Calculated properties

| Formula | Symmetry | System | experiment | Method | Remark | Result |
|---|---|---|---|---|---|---|
| AlFeLa2O6 | I4/m, tetragonal | - | - | DFT (PBEsol) | not the ground state; without LO-TO splitting | highest optical phonon frequency at Γ 717 cm^-1 |
| GaPd2Sc3 | P4/mmm, tetragonal | - | - | DFT (r2SCAN) | - | real part of the relative permittivity at 633 nm -3.2; absorptive part ε_2 of the complex permittivity for 633 nm light 12 |
| Fe6Ga5 | C2/m, monoclinic | - | - | DFT (r2SCAN) | - | nearest-neighbour Fe–Ga distance 2.47 Å |
| AlInO6Zn3 | R3m, rhombohedral | - | - | DFT (r2SCAN) | - | maximum directional lattice thermal conductivity at 300 K from the Boltzmann transport equation with r2SCAN 30.88 W/m·K; r2SCAN gain in phonon thermal conductivity at 300 K with all elements monoisotopic 4.7 % |
| Yb5Pd2 | C2/c | - | - | DFT (r2SCAN) | - | stiffness matrix element C46 0.2 GPa |
| GaTaY | P4/nmm, tetragonal | - | - | DFT (r2SCAN) | - | density 8.628 g/cm3; mean NN distance 2.862 Å; unit-cell parameter a 4.043 Å; unit cell dimension c 7.996 Å; average nearest-neighbor distance at the 9-coordinate Y site 3.180 Å |
| kagome Fe3Sn2 | R-3m | - | ordered moment = 2.1 μB (single crystal, for Fe, 5 K, saturation magnetization per Fe) | r²SCAN+D3 | - | spin contribution to the Fe magnetic moment 2.58 Bohr magnetons |
| rhombohedral K2O3Sn2 | R-3m, rhombohedral | - | - | r²SCAN + spin-orbit coupling | - | SOC-induced valence-band spin splitting 0.00 meV; VB spin-splitting coefficient α 0.00 eV Å; conduction-band spin splitting 0.00 meV; spin-splitting coefficient α for conduction electrons 0.00 eV Å |
| SbBO3 | P-1 | - | - | r²SCAN+rVV10 | - | stiffness matrix element C44 16.5 GPa; stiffness matrix element C55 12.3 GPa; stiffness matrix element C66 44.3 GPa; stiffness matrix element C14 4.0 GPa; stiffness matrix element C15 -0.5 GPa; stiffness matrix element C16 -6.6 GPa |
| Fe2Ga3 | P-3m1 | - | - | DFT (r2SCAN) | - | density 7.24 g/cm3; formation energy ΔE_cp relative to the most competing phases 9 meV per atom; E_coh 3.67 eV/atom; DOS at the Fermi level 0.30 per eV per atom |
| GeORb2SeTe | C2/m, monoclinic | - | - | r²SCAN+rVV10 | - | main component V_zz of the EFG tensor at Ge 8.46 ×10²¹ V/m²; asymmetry parameter η of the Ge EFG tensor 0.17; absolute value of the nuclear quadrupole coupling constant of germanium 40.1 MHz; highest Ge NQR frequency 6.66 MHz; main component V_zz of the EFG tensor at O -9.72 ×10²¹ V/m²; asymmetry parameter η of the O EFG tensor 0.81 |
| CaF10Sr4 | I4/m, tetragonal | calculated at 300 K | - | DFT (r2SCAN) | - | phonon frequency below which 50% of the heat is carried 62 cm^-1; phonon frequency below which 90% of the heat is carried 205 cm^-1 |
| MgTe | R-3m, rhombohedral | biaxial ε_∥ = +1%, (0001) plane | unstrained MgTe (zincblende, F-43m): band gap = 3.4 eV (direct, low temperature) | DFT (LDA) | - | theoretical E_g^dir 1.860 eV |
| LiMg2Pd2 | I4/mmm, tetragonal | - | - | DFT (r2SCAN) | - | density 5.58 g/cm3; formation energy ΔE_cp relative to the most competing phases 97 meV per atom; E_coh 3.12 eV/atom; DOS at the Fermi level 0.28 per eV per atom |
| BiCrO6Ti | P42nm, tetragonal | - | - | r²SCAN+U | - | in-plane electron effective mass m*_ab 1.0 m0; electron effective mass along c 4.0 m0 |
| Au2GaMg3 | P4/mmm, tetragonal | - | - | DFT (r2SCAN) | - | average Mg Bader charge 1.60 e; average Au Bader charge -1.75 e; average Ga Bader charge -1.30 e |
| AuCuSe3Te | P21/m, monoclinic | - | - | r²SCAN + spin-orbit coupling | The undoped crystal's own electrons and holes change the coefficient by 10 μV/K or more up to 10¹⁹ per cm³ at 300 K, up to 10²⁰ at 600 K and up to 10²⁰ at 900 K, and the second set's often at heavier doping and lower temperature too. Those values, of which some even have their sign reversed, hang on the gap, and on giving electrons and holes the same relaxation time. r2SCAN usually makes a gap too narrow. HSE06 gives these bands a gap of 0.37 eV | Seebeck coefficient α at 600 K without doping -13 μV/K; Seebeck coefficient α at 900 K without doping -24 μV/K |
| Co2Fe3Ga | C2/m, monoclinic | - | - | MACE-MPA-0 (machine-learned potential) | - | V/N 12.0 Å³/atom |
| AgAuPd14 | Amm2, orthorhombic | - | - | DFT (r2SCAN) | - | magnetisation μ_0M 0.24 T; electron spin polarisation at ε_F -68 % |
| Cs2DyLuS4 | P-3m1, trigonal | - | - | r²SCAN+rVV10 | - | effective mass of electrons 0.49 m0 |
| Rh4Sc3Y | R-3m, rhombohedral | - | - | DFT (r2SCAN) | - | shear modulus G 50.9 GPa; modulus of elasticity 136 GPa; negative ratio of transverse to axial strain 0.34; density 7.58 g/cm3; bulk modulus of elasticity 139 GPa; universal anisotropy 0.01 |
| FeGeRh2 | P4/mmm, tetragonal | - | FeGeRh2 (phase not stated): saturation moment per atom = 0.547 μB (77 K, in 3 kOe) | DFT (r2SCAN) | - | magnetic moment per atom 0.00 μB/atom |
| BiCl4Gd3O4 | Amm2, orthorhombic | - | - | hybrid DFT (HSE06) | - | theoretical minimum vertical gap between the valence and conduction bands 5.34 eV; theoretical E_g (with SOC) 4.94 eV |
| D88 Si3Ti5 | - | - | volume = 15.57 Å³/atom (diffraction) | rev-vdW-DF2 | - | V/N 15.3 Å³/atom |
| C7H16N2O4 | P21, monoclinic | - | - | r²SCAN+rVV10 shifted to the HSE06 gap | - | direct absorption onset at α = 1 μm⁻¹ 6.94 eV; theoretical energy difference ΔE (absorption onset minus band gap) 0.65 eV; direct absorption onset at α = 10 μm⁻¹ 7.70 eV; 589 nm absorption coefficient due to k-conserving transitions 0.00 per μm; theoretical maximum power conversion efficiency of a 0.5 μm thick solar cell from direct absorption 0.0 % |
| La6Ga2Sn | Immm | - | - | DFT (r2SCAN) | - | Ga–Ga nearest-neighbor distance 2.58 Å; nearest-neighbour La–Ga distance 3.10 Å; nearest-neighbour La–Sn distance 3.35 Å |
| AgMgSb | I-4c2, tetragonal | carbon-on-antimony substitution, at the chemical potential limit most favorable to the defect | - | r²SCAN with HSE06 band edges | - | formation energy at the VBM for charge state 0 4.08 eV; formation energy at the VBM for charge state -1 4.08 eV |
| C2GeSbZr4 | P-6m2, hexagonal | - | - | DFT (r2SCAN) | - | C_abs/V of a small sphere in water (400–700 nm) 15 μm²/μm³; C_abs/V of a small sphere in water (700–1350 nm) 6.1 μm²/μm³ |
| AuC2PZr4 | P-6m2, hexagonal | - | - | DFT (r2SCAN) | - | nearest-neighbour Zr–C distance 2.34 Å; nearest-neighbour Zr–P distance 2.65 Å; nearest-neighbour Zr–Au distance 2.92 Å |
| orthorhombic copper germanide (001)/cubic sodium chloride (110) | - | - | - | r²SCAN+rVV10 | - | d_min (film–substrate) 2.50 Å; interface dipole (ID) 0.680 eV |
| BiIn3Li3Ni4YZr3 | R3m, rhombohedral | temperature: 300 | - | Boltzmann equation in PET-OMat, on a structure that the potential relaxed and DFT didn't | - | mean LTC at 300 K (phonon Boltzmann equation, machine-learned force field) 4.06 W/m·K; maximum directional lattice thermal conductivity κ_lat at T = 300 K (BTE with MLIP force constants) 4.13 W/m·K; MLIP-BTE phonon thermal conductivity at 300 K, minimised over all directions 4.03 W/m·K; κ_L anisotropy (max/min) at 300 K from the phonon BTE with an ML potential 1.02; average lattice thermal conductivity without isotope scattering at 300 K from the Boltzmann transport equation with a machine-learned interatomic potential 4.17 W/m·K; mean ratio of phonon linewidth to phonon frequency at 300 K from the Boltzmann equation with MLIP force constants 0.75 % |
| LaYTiO5 | P1 | neutral Ti vacancy, 32-atom cell, from the pure elements | - | DFT (r2SCAN) | - | energy of formation 15.76 eV |